Computed values

We ran PBEsol+DMFT on the (110) surface of VInF3 (space group C2/m) (11.1 Å film) and found that its largest paramagnetic-state d-shell local moment at long times is 2.944 Bohr magnetons and its largest unscreened (instantaneous) d-shell local moment is 2.997 Bohr magnetons. We ran r²SCAN+rVV10 on SnN<sub>2</sub>I<sub>2</sub> (space group C2/m) and found that its atomic volume is 34.2 Å3/atom. We ran r²SCAN+rVV10 on C<sub>13</sub>H<sub>11</sub>N<sub>3</sub>OS (space group P-1) and found that its atomic volume is 10.3 Å3/atom. We ran DFT (r2SCAN) on Ba2Ta2TeO10 (space group Pbca) and found that its electron effective mass along [001] is 0.81 mₑ, its electron effective mass along [100] is 1.3 mₑ and its effective electron mass in the b direction is 9.8 mₑ. We ran r²SCAN with spin–orbit coupling on Ba<sub>2</sub>Cu<sub>3</sub>P<sub>4</sub> (space group Ibam) (remark: The undoped crystal's own electrons and holes change the coefficient by 10 μV/K or more up to 10²¹ per cm³ at 300 K, up to 10²¹ at 600 K and up to 10²¹ at 900 K, and the second set's often at heavier doping and lower temperature too. Those values, of which some even have their sign reversed, hang on the overlap, and on giving electrons and holes the same relaxation time. r2SCAN can close a real gap. HSE06 gives these bands no gap) and found that its Seebeck tensor component S<sub>aa</sub> at 300 K without doping is 1 μV K⁻¹, its Seebeck tensor component S<sub>aa</sub> at 600 K without doping is -3 μV K⁻¹, its Seebeck tensor component S<sub>aa</sub> at 900 K without doping is -3 μV K⁻¹, its undoped thermopower at 300 K with ∇T along b is 4 μV K⁻¹, its undoped thermopower at 600 K with ∇T along b is 6 μV K⁻¹ and its undoped thermopower at 900 K with ∇T along b is 6 μV K⁻¹. We ran DFT (r2SCAN) on Ge<sub>3</sub>N<sub>4</sub> (space group I-43d) and found that its lattice vibrational free energy at 50 K is 88 meV atom⁻¹, its lattice vibrational free energy at 100 K is 88 meV atom⁻¹, its lattice vibrational free energy at 200 K is 82 meV atom⁻¹, its lattice vibrational free energy at 298 K is 70 meV atom⁻¹, its lattice vibrational free energy at 600 K is 3 meV atom⁻¹ and its lattice vibrational free energy at 1000 K is -139 meV atom⁻¹. When Ca<sub>2</sub>NiSbO<sub>6</sub> (space group P2<sub>1</sub>/m) is calculated with r²SCAN+U, the density of electronic states at ε<sub>F</sub> is 0.048 per eV per atom. We ran r²SCAN+rVV10 on R-3m Sb2Te3(0001) on Pnma Sb2S3(100) and found that its W<sub>sep</sub> is 0.23 J/m2, its shortest nearest-neighbor distance across the interface is 3.56 Å and its interface dipole barrier is -0.06 eV. When NbTa4 (space group I4/mmm) is calculated with DFT (PBEsol), the min. optical phonon freq. at Γ (imag. as negative) is 70.78 cm^-1, the ρ<sub>ph</sub>(300 K) in the ab plane is 14.70 μΩ-cm, the e-ph resistivity at 300 K (I ∥ c) is 17.18 μΩ-cm, the λ<sub>e</sub>-ph is 0.983 and the conduction-electron mean free path at 300 K is 3.187 nm. When Mo (space group Im-3m) (+2.4% uniaxial strain along [001]) is calculated with DFT (PBEsol), the calculated bandgap is 0.00 eV. Measurements on unstrained Mo (Im-3m) find a band gap of 0 eV (a metal, no gap). We ran PET-OMat-S (machine-learned potential) on AgGe<sub>2</sub>As<sub>3</sub> (space group Imm2) and found that its atomic volume is 25.0 Å3/atom. We ran hybrid DFT (HSE06) on CsAlCr2O8 (space group C2/m) and found that its calculated smallest direct gap is 3.73 eV and its calculated SOC-corrected band gap is 3.72 eV. When a neutral Si vacancy in V6Si5 (space group Ibam) (site 4a at 0 0 0.25, Si-rich) is calculated with DFT (r2SCAN), the E<sub>form</sub> is 2.66 eV. When BaNiC<sub>2</sub> (space group Amm2) (at T = 600 K) is calculated with DFT (r2SCAN), the lattice thermal conductivity along the a axis within a single 100 nm grain is 2.8 W/mK, the lattice thermal conductivity along the b axis within a single 100 nm grain is 4.3 W/mK and the single-grain lattice thermal conductivity κ<sub>l</sub> (c axis, 100 nm grain) is 4.4 W/mK. We ran DFT (r2SCAN) on La<sub>3</sub>PtGa<sub>3</sub> (space group Imm2) and found that its worst-axis resistivity scaling figure of merit ρ<sub>0</sub> × λ is 55.9 ×10⁻¹⁶ Ω m² and its transport spin polarization is -1 %. When Ni(OH)<sub>2</sub> (space group P-3m1) is calculated with r²SCAN+U+rVV10 shifted to the HSE06 gap, the zero-frequency electronic refractive index is 1.76, the optical permittivity ε<sub>opt</sub> is 3.08, the refractive index at 589 nm is 1.78, the optical birefringence (λ → ∞) is 0.003, the Δn(589 nm) is 0.009 and the Abbe's number is 49. Experimentally, Ni(OH)2 (P-3m1) has a refractive index of 1.759 (theophrastite, at 589 nm, in the basal plane, approximate).